InAlO₃ (space group P6₃/mmc, hexagonal); DFT (PBEsol); lowest ω_opt(Γ) (< 0 if imaginary): 91.03 cm-1; mean coefficient of linear thermal expansion at T = 300 K: 5.405 ppm/K; in-plane (⊥ c) coefficient of linear thermal expansion at 300 K: 6.782 ppm/K; αc at 300 K: 2.653 ppm/K; overall Grueneisen parameter (T = 300 K): 1.154; constant-pressure heat capacity (Cp) at 300 K: 91.70 J/(mol K)
Sc₄As₃Se (space group Pm-3m, cubic); DFT (PBEsol); lowest ω_opt(Γ) (< 0 if imaginary): 103.2 cm-1; mean coefficient of linear thermal expansion at T = 300 K: 11.07 ppm/K; overall Grueneisen parameter (T = 300 K): 1.587; constant-pressure heat capacity (Cp) at 300 K: 190.48 J/(mol K); entropy S at T = 298.15 K: 239.36 J/(mol K)
Ga₄PAs₂Sb (space group I-4, tetragonal); PET-OMAD-S (machine-learned potential); lowest ω_opt(Γ) (< 0 if imaginary): 74.73 cm-1; mean coefficient of linear thermal expansion at T = 300 K: 6.652 ppm/K; overall Grueneisen parameter (T = 300 K): 0.756; constant-pressure heat capacity (Cp) at 300 K: 186.00 J/(mol K); entropy S at T = 298.15 K: 263.04 J/(mol K)
E-phase TiNiSi; PET-OMAD-S (machine-learned potential); lowest ω_opt(Γ) (< 0 if imaginary): 150.1 cm-1; mean coefficient of linear thermal expansion at T = 300 K: 8.748 ppm/K; overall Grueneisen parameter (T = 300 K): 1.621; constant-pressure heat capacity (Cp) at 300 K: 65.34 J/(mol K); entropy S at T = 298.15 K: 66.45 J/(mol K)
MoB₃ (space group R-3m, rhombohedral); DFT (PBEsol); lowest ω_opt(Γ) (< 0 if imaginary): 255.3 cm-1; mean coefficient of linear thermal expansion at T = 300 K: 3.834 ppm/K; overall Grueneisen parameter (T = 300 K): 1.203; constant-pressure heat capacity (Cp) at 300 K: 58.80 J/(mol K); entropy S at T = 298.15 K: 41.36 J/(mol K)
CaWO4 (space group I41/amd); PET-OMAD-S (machine-learned potential); lowest ω_opt(Γ) (< 0 if imaginary): 67.21 cm-1; mean coefficient of linear thermal expansion at T = 300 K: 8.702 ppm/K; overall Grueneisen parameter (T = 300 K): 0.937; constant-pressure heat capacity (Cp) at 300 K: 116.22 J/(mol K); entropy S at T = 298.15 K: 144.60 J/(mol K); vs experiment: CaWO4 (I41/a): standard entropy = 126.4 J/(mol K) (298.15 K, evaluated compilation); CaWO4 (scheelite, I41/a): linear thermal expansion coefficient = 14.1 10⁻⁶/K (polycrystal, 298 to 1123 K, dilatometry); CaWO4 (tetragonal, I41/a): Grüneisen parameter = 1.248 (293 K, Hill average of single-crystal elastic constants), heat capacity = 113.3 J/(mol K) (293 K)
CaHfN₂ (space group R-3m, rhombohedral); PET-OMAD-S (machine-learned potential); lowest ω_opt(Γ) (< 0 if imaginary): 136.7 cm-1; mean coefficient of linear thermal expansion at T = 300 K: 8.835 ppm/K; in-plane (⊥ c) coefficient of linear thermal expansion at 300 K: 11.43 ppm/K; αc at 300 K: 3.655 ppm/K; overall Grueneisen parameter (T = 300 K): 1.739; constant-pressure heat capacity (Cp) at 300 K: 80.24 J/(mol K)
Sr₂Pd (space group Fm-3m, cubic); r2SCAN meta-GGA; lowest ω_opt(Γ) (< 0 if imaginary): 98.91 cm-1; constant-pressure heat capacity (Cp) at 300 K: 75.33 J/(mol K); entropy S at T = 298.15 K: 145.41 J/(mol K)
ordered Mg₂Ge₀.₅Sn₀.₅ (space group R-3m, rhombohedral); DFT (PBEsol); lowest ω_opt(Γ) (< 0 if imaginary): 66.45 cm-1; mean coefficient of linear thermal expansion at T = 300 K: 16.18 ppm/K; in-plane (⊥ c) coefficient of linear thermal expansion at 300 K: 16.62 ppm/K; αc at 300 K: 15.31 ppm/K; overall Grueneisen parameter (T = 300 K): 1.412; constant-pressure heat capacity (Cp) at 300 K: 71.58 J/(mol K)
CdBeSe2 (space group Cm); PET-OMAD-S (machine-learned potential); lowest ω_opt(Γ) (< 0 if imaginary): 38.62 cm-1; mean coefficient of linear thermal expansion at T = 300 K: 5.929 ppm/K; overall Grueneisen parameter (T = 300 K): 0.635; constant-pressure heat capacity (Cp) at 300 K: 89.32 J/(mol K); entropy S at T = 298.15 K: 131.76 J/(mol K)
ordered AlAs₀.₈Sb₀.₂ (space group I-4m2, tetragonal); DFT (PBEsol); lowest ω_opt(Γ) (< 0 if imaginary): 57.41 cm-1; mean coefficient of linear thermal expansion at T = 300 K: 3.240 ppm/K; overall Grueneisen parameter (T = 300 K): 0.430; constant-pressure heat capacity (Cp) at 300 K: 44.52 J/(mol K); entropy S at T = 298.15 K: 59.34 J/(mol K)
HfPtSi (space group Pnma); PET-OMAD-S (machine-learned potential); lowest ω_opt(Γ) (< 0 if imaginary): 79.35 cm-1; mean coefficient of linear thermal expansion at T = 300 K: 8.614 ppm/K; overall Grueneisen parameter (T = 300 K): 2.024; constant-pressure heat capacity (Cp) at 300 K: 69.39 J/(mol K); entropy S at T = 298.15 K: 96.57 J/(mol K)